Simulation summary

| formula | space group | system | functional | remark | result | expt. |
|---|---|---|---|---|---|---|
| cubic Rb2TiAt6 | Fm-3m | - | r2SCAN shifted to the HSE06 gap+SOC | - | long-wavelength index of refraction 2.79; optical dielectric constant 7.79; refractive index n (λ = 589 nm) 2.16; direct absorption edge (α = 1 μm⁻¹) 1.17 eV; theoretical onset–gap separation (E_onset − E_gap) 0.06 eV; direct absorption edge (α = 10 μm⁻¹) 1.32 eV | - |
| rhombohedral PbAl2HfSe6 | R-3 | - | LAK | doubtful | directionally averaged hole effective mass (harmonic mean) 0.420 m0 | - |
| tetragonal CuHgSe2 | I-42d | - | r²SCAN | - | cell volume per atom 24.3 Å3/atom | - |
| monoclinic Ga4PSb3 | Cm | (001) in-plane biaxial strain of -0.8% | r²SCAN | - | min. optical phonon freq. at Γ (imag. as negative) 42.18 1/cm | - |
| trigonal TlCr(SO4)2 | P-3 | - | r2SCAN+U | - | magnitude of the Cr spin magnetic moment with spin-orbit coupling 2.45 μB; net spin moment μ_S from a spin-orbit calculation 3.00 μB per formula unit | - |
| monoclinic Sr2LuOsO6 | P2_1/c | - | HSE | - | theoretical min. direct gap 2.36 eV | - |
| Ga4Se3S | P-6m2 | - | B3LYP | - | theoretical largest spacing between adjacent energy levels near the Fermi level 2.038 eV; theoretical highest occupied to lowest unoccupied eigenvalue gap 2.038 eV | - |
| orthorhombic BiMn2O2(AsO4) | Pnma | - | r2SCAN+U | - | net magnetization 0.00 μB/atom | - |
| rhombohedral ZnIn2GeO6 | R3 | ε_[0001] = -1.6%, uniaxial | HSE | - | theoretical E_g^dir 3.422 eV; energy relative to the unstrained structure 1.840 meV atom⁻¹; uniaxial stress (+ tensile, − compressive) -2.965 GPa | - |
| rhombohedral HgZn3SeTe3 | R3m | 3 GPa | PET-MAD-S 1.6 (machine-learned potential) | - | min. optical phonon freq. at Γ (imag. as negative) 19.68 1/cm | - |
| orthorhombic Sn2STe | Pmn2_1 | - | DSH | - | theoretical energy band gap 0.72 eV | - |
| tetragonal MoPd12Sn3 | P4/mmm | - | r²SCAN | - | net magnetization 0.08 μB/atom | - |
| monoclinic C14H19N3 | P2_1 | - | r2SCAN+rVV10 shifted to the HSE06 gap | - | direct absorption edge (α = 1 μm⁻¹) 4.69 eV; theoretical onset–gap separation (E_onset − E_gap) 0.39 eV; direct absorption edge (α = 10 μm⁻¹) 5.77 eV; optical absorption coefficient for vertical transitions at a wavelength of 589 nm 0.00 per μm; ideal solar cell efficiency η (thickness L = 0.5 μm, direct absorption) 0.0 % | - |
| F-43m CdSe(110) on I-42d CdSnAs2(110) | - | - | HSE | not checked against measurements | barrier height for holes going from CdSe to CdSnAs2 -0.89 eV; barrier height for electrons going from CdSnAs2 to CdSe 0.31 eV | - |
| rhombohedral gadolinium nickelate (GdNiO3) | R-3c | - | r2SCAN+U | - | bulk modulus B_0 188 GPa | - |
| tetragonal dicalcium magnesium disilicate (Ca2MgSi2O7) | P-42_1m | - | r²SCAN | - | Froehlich coupling parameter of the electron polaron 3.16; electron polaron binding energy E_p 178 meV; polaron mass for electrons 0.98 m0; hole Fröhlich coupling constant 10.6; average longitudinal optical (LO) phonon energy 54 meV | - |
| orthorhombic WAu3 | Pmmn | ε_[010] = +1.5%, uniaxial | OFR2 | - | cell volume per atom 16.7 Å3/atom | - |
| monoclinic Sr2ZnMoO6 | P2_1/c | - | HSE | - | theoretical min. direct gap 3.85 eV; theoretical band gap with SOC 3.65 eV | Sr2ZnMoO6 (I4/m): band gap 2.7 eV (powder, diffuse reflectance) |
| rhombohedral La6WO12 | R-3 | O vacancy, Wyckoff site 18f, x = 0.04, y = 0.81, z = 0.4, optimal growth conditions for forming this defect | r2SCAN with HSE06 band edges | further charges may be stable | defect formation energy ΔH_D,q (q = +2, E_F = E_V) -5.02 eV; defect formation energy ΔH_D,q (q = +1, E_F = E_V) -1.45 eV | - |
| La6NiCl11 | C2/m | - | r2SCAN+rVV10 | - | μ_Ni 0.16 μB | - |
| monoclinic BaSrVS4 | P2_1/m | - | r2SCAN+rVV10 | - | theoretical min. direct gap 0.23 eV | - |
| rhombohedral SnHfO3 | R3m | - | SevenNet-0 (machine-learned potential) | - | E_f -2.58 eV/atom | - |
| orthorhombic Sr2ZnSn3 | Pmm2 | - | r²SCAN | - | intraband plasma frequency 3.61 eV; Fermi velocity v_F (rms) 6.24 ×10⁵ m/s; figure of merit ρ_0λ 24.7 ×10⁻¹⁶ Ω m²; plasma frequency along the direction where it is lowest 2.79 eV; plasma frequency along the direction where it is highest 4.33 eV; product of bulk resistivity and mean free path (ρ_0λ) along the optimal axis 17.9 ×10⁻¹⁶ Ω m² | - |
| rhombohedral MgRh2SnO6 | R3 | - | r²SCAN | - | position of the strongest Raman peak 529 1/cm; percentage of the total Raman spectral area in the strongest line 20; Raman scattering efficiency of the most intense mode 740 ×10⁻⁹ per cm per sr; Raman efficiency summed over all modes 3700 ×10⁻⁹ per cm per sr; ⟨ε_∞⟩ 7.75 | - |
| triclinic KC2O4N5·2H2O | P1 | - | r2SCAN+rVV10 | - | ⟨q_Bader⟩(K) 0.89 e; ⟨q_Bader⟩(C) 1.44 e; ⟨q_Bader⟩(O) -0.74 e; ⟨q_Bader⟩(N) -0.37 e; ⟨q_Bader⟩(H) 0.62 e | - |
| trigonal SrPtWO6 | P312 | evaluated at temperature T = 600 K | r²SCAN | - | third- to second-order force ratio F_3/F_2 in percent at classical thermal displacements 22; percent of heat-carrying phonon scattering due to four-phonon processes 10; 100 × κ_C/(κ_P + κ_C) 13 | - |
| tetragonal Ba2MnZn2As2O2 | I4/mmm | (001) in-plane biaxial strain of +1% | r2SCAN+rVV10 | - | mean density of states in a window of roughly ±0.2 eV centred on E_F 0.053 states/eV per atom; spin polarisation in the vicinity of the Fermi level 45.07 %; maximum site-projected spin moment 4.190 μB; energy relative to the unstrained structure 1.983 meV atom⁻¹; direction-averaged in-plane stress σ_ip (positive for tension) 1.654 GPa | - |
| hexagonal Hf4MoN3 | P6_3/mmc | - | GGA-PBEsol | - | E_f -1.41 eV/atom | - |
| monoclinic C6H14O9 | C2/c | - | r2SCAN+rVV10 | - | ∂E_g/∂p 8.4 meV/GPa; theoretical band gap volume deformation potential -0.14 eV; theoretical change in the smallest direct energy gap per unit volumetric strain 0.39 eV; bulk modulus B 17.1 GPa | - |
| tetragonal hafnium silicon selenide (HfSiSe) | P4/nmm | electron carriers | HSE06+SOC | - | Seebeck coefficient (1e+18 cm⁻³ doping, 300 K) -3 uV/K; Seebeck coefficient (1e+19 cm⁻³ doping, 300 K) -3 uV/K; Seebeck coefficient (1e+20 cm⁻³ doping, 300 K) -3 uV/K | - |
| cubic MgMo2O4 | Fd-3m | - | HSE | - | net magnetization 0.00 μB/atom | - |
| Tl24CaHg7Br40 | I-4m2 | (100) surface | r²SCAN | perhaps lowered by a distortion | surface formation energy 0.13 J m⁻² | - |